Calculated properties

| Crystal | Symmetry | Case | Method | Result | experiment |
|---|---|---|---|---|---|
| intermetallic MnCoPt₂ | P4/mmm, No. 123 | - | r2SCAN+rVV10 | ρ_calc 15.06 g/cm^3; E_compound − E_competing phases 39 meV atom⁻¹; cohesive energy 5.60 eV per atom; density of states at the Fermi level 0.39 per eV per atom | - |
| anhydrous lithium hydroxide (LiOH) | P4/nmm, No. 129 | - | rev-vdW-DF2 | magnetization M 0.00 μB/atom | - |
| YBeB2 | P63/mmc | - | r²SCAN | ρ_calc 4.10 g/cm^3; cohesive energy 5.23 eV per atom; density of states at the Fermi level 0.303 per eV per atom | - |
| wurtzite copper monoiodide | P6₃mc, No. 186 | - | GFN1-xTB (tight binding) | reciprocal of the direction-averaged inverse hole effective mass 0.933 m₀ | CuI (F-43m): hole mass 1.4 m_e (from emission band temperature shift, exciton-electron collision emission) |
| sodium magnesium oxide (Na₆MgO₄) | P6₃mc, No. 186 | - | r²SCAN | calculated energy band gap 2.87 eV | - |
| lanthanum platinum boride (LaPt₆B₂) | P6/mmm, No. 191 | - | r²SCAN | ρ_calc 14.54 g/cm^3; E_compound − E_competing phases -74 meV atom⁻¹; cohesive energy 6.36 eV per atom; density of states at the Fermi level 0.30 per eV per atom | - |
| Ba | Fm-3m | - | r²SCAN | ρ_calc 3.40 g/cm^3; cohesive energy 2.00 eV per atom | Ba (Im-3m): density 3.634 g/cm³ (0 K), cohesive energy 1.86 eV per atom (0 K) |
| β-cristobalite SiO2 | I-42d | -4.5% biaxial strain in the (110) plane | GW (G0W0@LDA) | calculated energy band gap 9.44 eV | unstrained SiO2 (P3121): band gap 8.6 eV (XPS valence edge plus core-level electron energy loss onset) |
| Mn4PdCu | P4/mmm | - | r²SCAN | mean atomic volume 14.1 Å^3/atom | - |
| CoMn2F6 | P42/mnm | - | r2SCAN+U | E_form -2.75 eV per atom | - |
| hexagonal rhenium diboride | P6₃/mmc, No. 194 | - | r²SCAN | smallest eigenvalue of the plasma frequency tensor 4.59 eV; negative of the ratio of the real to the imaginary part of the permittivity at 633 nm 0.00 | - |
| AuPS₄ | C2, No. 5 | - | optB86b-vdW | mean atomic volume 24.0 Å^3/atom | AuPS4 (P-1): volume 26.50 Å³/atom (diffraction) |
| MnSiN2 | Pna21 | - | r²SCAN | maximum local magnetic moment 3.86 Bohr magnetons; net magnetization 0.00 T; FM stabilisation energy against the most favourable competing order -264.4 meV per magnetic atom | - |
| lithium cobalt beryllium hydride (LiCoBeH₆) | F-43m, No. 216 | - | r²SCAN | magnetization M 0.00 μB/atom | - |
| RaZnOTe | Cmcm, No. 63 | - | HSE | calculated energy band gap 2.28 eV | - |
| chalcopyrite zinc tin diarsenide | - | - | HSE | calculated energy band gap 0.69 eV | band gap 0.7 eV (polycrystal, thermal gap from Arrhenius slope of high-temperature conductivity) |